{"formula": "gallium phosphide", "sg": "P4_2/mnm, tetragonal", "xc": "HSE06", "computed E_gap [eV]": 1.86, "expt.": "GaP (phase not stated): band gap 2.2 eV (indirect, at 0 or 4 K)"}
{"formula": "Ag1 Al1 Ca1 Te3", "sg": "P1, triclinic", "xc": "r²SCAN", "highest Γ-point phonon frequency of the simulation cell [cm-1]": 322.5, "directionally averaged hole effective mass (harmonic mean) [m0]": 0.533}
{"formula": "Mo1 O6 Sr2 Y1", "sg": "C2/m, monoclinic", "xc": "r2SCAN+U shifted to the HSE06 gap", "computed optical absorption onset relative to E_g [eV]": 1.74, "photon energy hν at the 10 per micron onset of direct absorption [eV]": 3.29, "coefficient of direct absorption for 589 nm light [per μm]": 0.51, "limiting efficiency of a 0.5-micrometre-thick solar cell based on the direct absorption spectrum [%]": 8.5}
{"formula": "Al2 Mn1 Rh1", "sg": "I4/mmm, tetragonal", "xc": "r²SCAN", "calculated density [g cm⁻³]": 6.45, "energy relative to competing phases [meV/atom]": 52, "cohesive energy E_c [eV per atom]": 4.66, "Fermi-level density of states [per eV per atom]": 0.38}
{"formula": "Ga4 Nb1 O8", "sg": "C2/m, monoclinic", "xc": "r²SCAN", "mean density of states in a window of roughly ±0.4 eV centred on E_F [states/eV per atom]": 0.141}
{"formula": "SrLaAuTe3", "sg": "Cmcm", "xc": "r2SCAN+rVV10 shifted to the HSE06 gap", "index of refraction for a-polarized light (589 nm)": 3.59, "RI at 589 nm (along b)": 3.56, "refractive index n in the crystallographic c direction at λ = 589 nm": 3.54}
{"formula": "Ca4Ti3SnSi4O20", "sg": "P-1", "xc": "r²SCAN", "highest LO frequency of the IR-active modes [cm-1]": 1014}
{"formula": "YBiO3", "sg": "Pnma", "case": "Sn on Bi's site", "xc": "r2SCAN with HSE06 band edges", "zero-phonon line for electron capture in charge state 0 [eV]": 2.30, "lattice relaxation energy for electron capture by the 0 charge state [eV]": 1.01, "average phonon energy for electron capture in charge state 0 [meV]": 55, "classical barrier for nonradiative electron capture in the 0 charge state [eV]": 0.41, "emission peak energy for radiative electron capture in charge state 0 [eV]": 1.29, "PL band width W(300 K) for electron capture by the 0 state [eV]": 0.63}
{"formula": "Sn1 Sr2", "sg": "Pnma, orthorhombic", "case": "point defect In_Sn, at the chemical potential limit most favorable to the defect", "xc": "r2SCAN with HSE06 band edges", "formation energy at the VBM for charge state +1 [eV]": 0.24, "formation energy at the VBM for charge state 0 [eV]": 0.15, "formation energy at the VBM for charge state -1 [eV]": 0.52}
{"formula": "Mn1 Ni3 O7", "sg": "P-1, triclinic", "xc": "r²SCAN", "remark": "the magnetic order is undecided", "magnetic moment [μB/atom]": 0.09}
{"formula": "Ca2 Ge3 Pt1", "sg": "P6/mmm, hexagonal", "xc": "r²SCAN", "average QTAIM atomic volume of Ca [Å3]": 14.0, "average QTAIM atomic volume of Pt [Å3]": 29.4, "average QTAIM atomic volume of Ge [Å3]": 24.5}
{"formula": "quartz-type aluminum arsenate", "case": "hole carriers", "xc": "r2SCAN with spin–orbit coupling", "remark": "The holes are so heavy that they may hop rather than move in bands, which the calculation assumes", "Seebeck coefficient S at T = 900 K and doping concentration 1e+18 cm⁻³ [μV/K]": 897, "Seebeck coefficient S at T = 900 K and doping concentration 1e+19 cm⁻³ [μV/K]": 699, "Seebeck coefficient S at T = 900 K and doping concentration 1e+20 cm⁻³ [μV/K]": 500, "Seebeck coefficient S at T = 900 K and doping concentration 1e+21 cm⁻³ [μV/K]": 303}
{"formula": "(001)-oriented Ir1 Mn2 surface", "sg": "Cmcm, orthorhombic", "case": "top layer Ir1 Mn2, then Ir1 Mn2", "xc": "r²SCAN", "surface relaxation Δz of the outer Mn atoms (relative to the slab center, outward positive) [Å]": 0.08, "surface relaxation Δz of the outer Ir atoms (relative to the slab center, outward positive) [Å]": -0.16}
{"formula": "Al1 I1 O6 Pb1", "sg": "P312, trigonal", "case": "calculated at 300 K", "xc": "r²SCAN", "median mean free path of heat-carrying phonons [nm]": 12, "median group velocity of heat-carrying phonons [km/s]": 2.3, "median phonon lifetime (heat-carrying modes) [ps]": 7.7}
{"formula": "L12 TiPd3", "case": "(001) in-plane biaxial strain of +1%", "xc": "revTPSS", "cell volume per atom [Å³/atom]": 14.6, "expt.": "unstrained TiPd3 (Pm-3m): volume 13.94 Å³/atom (diffraction)"}
{"formula": "Pna21 ZnSiN2(010) on I-42m Zr3GeO8(001)", "xc": "r2SCAN+rVV10 with HSE06 band edges", "valence-band edge of the film above that of the substrate [eV]": 1.31, "conduction-band edge of the film above that of the substrate [eV]": 0.47}
{"formula": "In1 La1 Ni1", "sg": "P-62m, hexagonal", "xc": "r²SCAN", "reflectance at 450 nm [%]": 56, "reflectance at 550 nm [%]": 52, "reflectance at 633 nm [%]": 58, "reflectance at 650 nm [%]": 59}
{"formula": "Ag1 Ca2 Sn1", "sg": "Fm-3m, cubic", "xc": "r²SCAN", "reflectance at 450 nm [%]": 53, "reflectance at 550 nm [%]": 47, "reflectance at 633 nm [%]": 50, "reflectance at 650 nm [%]": 51}
{"formula": "β-HgS", "sg": "F-43m", "xc": "PBEsol", "calculated density [g cm⁻³]": 7.566, "average distance from each atom to its closest neighbor [Å]": 2.550, "a-axis length [Å]": 5.889, "mean separation ⟨d⟩ between sulfur and its 4 closest neighbors [Å]": 2.550, "expt.": "density 7.73 g/cm³ (β (black), powder), a = 5.852 Å (sphalerite, 298 K)"}
{"formula": "vanadium(III) bromide", "sg": "P-1, triclinic", "xc": "r2SCAN+U+rVV10", "magnetic moment [μB/atom]": 0.50}
{"formula": "Na19Ag4CuGe8Se28", "sg": "P1", "xc": "HSEsol", "computed E_gap [eV]": 2.08}
{"formula": "B2 Ti2 Zn1", "sg": "Cmmm, orthorhombic", "xc": "r2SCAN with the coupling to phonons", "Sommerfeld constant γ from r2SCAN [mJ/(mol K²)]": 4.12}
{"formula": "Al6 Nb1 Ti5", "sg": "Immm, orthorhombic", "xc": "r²SCAN", "magnetization [T]": 0.005, "spin polarisation at the Fermi level [%]": -21}
{"formula": "Zn3Ga2Se6", "sg": "R3", "xc": "r²SCAN", "remark": "signs depend on the cell's orientation", "e11 [C m⁻²]": 0.03, "e14 [C m⁻²]": 0.02, "e15 [C m⁻²]": -0.05, "e22 [C m⁻²]": 0.00, "e31 [C m⁻²]": -0.09, "e33 [C m⁻²]": -0.08}
{"formula": "Ti3IrPd2Ge2Si", "sg": "Amm2", "xc": "r²SCAN", "formation energy [eV per atom]": -0.80}
{"formula": "Mg4In2Bi", "sg": "Cmcm", "xc": "r²SCAN", "magnitude of e²qQ/h at the Bi site [MHz]": 488, "highest pure quadrupole resonance frequency of bismuth [MHz]": 81.3}
{"formula": "Mn1 Se4 Ta2", "sg": "C2/m, monoclinic", "xc": "r²SCAN", "single-crystal elastic constant C46 [GPa]": -5.2}
{"formula": "A15 Nb3Si", "case": "neutral point defect V_Si, silicon-rich environment", "xc": "r²SCAN", "remark": "ends as Nb on Si's site beside a vacancy of Nb", "energy of formation [eV]": 3.46}
{"formula": "(110)-oriented Bi1 La3 Se6 surface", "sg": "Cmc2_1, orthorhombic", "case": "top layer Se, then La", "xc": "r2SCAN+rVV10", "surface energy σ [J m-2]": 0.65}
{"formula": "In1 Pr2 Pt2", "sg": "P4/mbm, tetragonal", "xc": "r²SCAN", "In-site V_zz [×10²¹ V/m²]": 5.19, "η of the EFG at In": 0.00, "magnitude of e²qQ/h at the In site [MHz]": 96.8, "highest pure quadrupole resonance frequency of indium [MHz]": 16.1}
{"formula": "Mg3Y2Hf", "sg": "P4/mmm", "xc": "LDA", "cell volume per atom [Å³/atom]": 23.4}
{"formula": "Rb2CeNd2Se6", "sg": "C2/m", "xc": "r2SCAN+rVV10", "electron effective mass for density of states calculations [m0]": 32, "N_c at 300 K [cm^-3]": 4.5e+21, "energy separation between the two lowest conduction bands [eV]": 0.15, "hole effective mass [m0]": 1.7, "hole DOS mass m_dh [m0]": 4.7, "N_v at 300 K [cm^-3]": 2.5e+20}